First-principles data

According to HSE06 hybrid DFT, Pb2ReF8 (P-1) has a computed direct gap E_g^dir of 4.01 eV.
According to HSE06 hybrid DFT, Na3SbO4 (P2/c) has a computed direct gap E_g^dir of 4.15 eV.
At the r2SCAN meta-GGA level, Cs2PdClF3 (Amm2) shows a computed direct gap E_g^dir of 2.22 eV.
At the HSE06 hybrid DFT level, magnesium hydroxyfluoride (Pnma, no. 62) shows a computed direct gap E_g^dir of 6.89 eV and a computed band gap with SOC of 6.89 eV.
According to HSE06 hybrid DFT, Bi2MoO6 (I-42m) has a computed direct gap E_g^dir of 3.93 eV, a computed band gap with SOC of 3.27 eV and a computed SOC-corrected minimum direct gap of 3.30 eV. Experiment gives Bi2MoO6 (Pca21) a band gap of 2.68 eV (powder, UV-visible absorption edge).
At the HSE06 hybrid DFT level, Ca₃Ti₅O₁₂ (C2/c, no. 15) shows a computed direct gap E_g^dir of 2.36 eV.
At the r2SCAN+U level, Li₅Cr₂V₅O₁₂ (P1, no. 1) shows a computed direct gap E_g^dir of 0.87 eV.
According to HSE06 hybrid DFT, Sr₄GeSiB₄O₁₄ (P1, no. 1) has a computed direct gap E_g^dir of 6.10 eV.
At the HSE06 hybrid DFT level, Ba₂Cu₃MgF₁₄ (P-1, no. 2) shows a computed direct gap E_g^dir of 1.95 eV.
At the HSE06 hybrid DFT level, Cd₄SF₆ (P4₂/nmc, no. 137) shows a computed direct gap E_g^dir of 3.37 eV and a computed band gap with SOC of 3.36 eV.
At the HSE06 hybrid DFT level, FrAuBr₃ (I4/mmm, no. 139) shows a computed direct gap E_g^dir of 0.89 eV, a computed band gap with SOC of 0.84 eV and a computed SOC-corrected minimum direct gap of 0.88 eV.
At the HSE06 hybrid DFT level, NaRaSb (P-62m, no. 189) shows a computed direct gap E_g^dir of 1.23 eV, a computed band gap with SOC of 1.09 eV and a computed SOC-corrected minimum direct gap of 1.09 eV.
At the HSE06 hybrid DFT level, C₅H₁₂N₈O₈ (I-4, no. 82) shows a computed direct gap E_g^dir of 5.32 eV and a computed band gap with SOC of 5.14 eV.
At the HSE06 hybrid DFT level, In₂ZrF₁₁ (Ibam, no. 72) shows a computed direct gap E_g^dir of 3.04 eV.
At the GW (G0W0@r2SCAN) level, ThTa₂O₇ (C2/m, no. 12) shows a computed direct gap E_g^dir of 4.59 eV, a quasiparticle weight at the valence band maximum of 0.77, a renormalisation factor Z at the conduction-band minimum of 0.81, a computed band gap with SOC of 4.57 eV and a computed SOC-corrected minimum direct gap of 4.57 eV.
According to HSE06 hybrid DFT, Na3Ag3CuCl8 (C2/m) has a computed direct gap E_g^dir of 2.03 eV.
At the HSE06 hybrid DFT level, Ba₅Cd₂As₄O₂ (C2/m, no. 12) shows a computed direct gap E_g^dir of 0.82 eV and a computed band gap with SOC of 0.76 eV.
At the HSE06 hybrid DFT level, Sr2NiO3 (Immm) shows a computed direct gap E_g^dir of 2.86 eV and a computed band gap with SOC of 2.75 eV.
At the HSE06 hybrid DFT level, K2NiF4-type CaNdAlO₄ (I4mm, no. 107) (remark: 4f levels left out) shows a computed direct gap E_g^dir of 5.21 eV.
At the HSE06 hybrid DFT level, C₅H₁₀Cl₃MoO₂ (P-1, no. 2) shows a computed direct gap E_g^dir of 3.12 eV.
According to HSE06 hybrid DFT, Lu2ZnSe4 (Fd-3m) has a computed direct gap E_g^dir of 1.08 eV, a computed band gap with SOC of 0.91 eV and a computed SOC-corrected minimum direct gap of 0.91 eV.
According to HSE06 hybrid DFT, Rb₂BeSe₂ (Ibam, no. 72) has a computed direct gap E_g^dir of 3.73 eV and a computed band gap with SOC of 3.47 eV.
At the r2SCAN+rVV10 level, CsTlZn₂Cl₆ (C2/c, no. 15) shows a computed direct gap E_g^dir of 4.46 eV and a computed band gap with SOC of 4.17 eV.
At the HSE06 hybrid DFT level, BePO₂N (Cc, no. 9) shows a computed direct gap E_g^dir of 8.18 eV.
At the r2SCAN+rVV10 level, Cs₂CdBr₃Cl (Immm, no. 71) shows a computed direct gap E_g^dir of 3.45 eV.
According to HSE06 hybrid DFT, La2NbO5 (I4/m) has a computed direct gap E_g^dir of 2.48 eV and a computed band gap with SOC of 2.48 eV.
According to HSE06 hybrid DFT, CuAu₂AsS₄ (I-42m, no. 121) has a computed direct gap E_g^dir of 0.25 eV, a computed band gap with SOC of 0.14 eV, a D_calc of 6.56 g/cm3 and an energy above the lowest-energy combination of other phases of 176 meV per atom.
According to HSE06 hybrid DFT, potassium orthostannate (P-1, no. 2) has a computed direct gap E_g^dir of 4.07 eV, a computed band gap with SOC of 4.01 eV and a computed SOC-corrected minimum direct gap of 4.07 eV.
At the HSE06 hybrid DFT level, LiGdO₂ (Pnma, no. 62) shows a computed direct gap E_g^dir of 5.97 eV.
At the r2SCAN+U level, Cs₃Li₂CeBr₈ (P-3m1, no. 164) shows a computed direct gap E_g^dir of 2.14 eV.
According to HSE06 hybrid DFT, C7H9NO2S (P1) has a computed direct gap E_g^dir of 5.11 eV and a computed band gap with SOC of 5.10 eV.
According to HSE06 hybrid DFT, lutetium oxyhydroxide (P2₁/m, no. 11) has a computed direct gap E_g^dir of 5.60 eV and a computed band gap with SOC of 5.50 eV.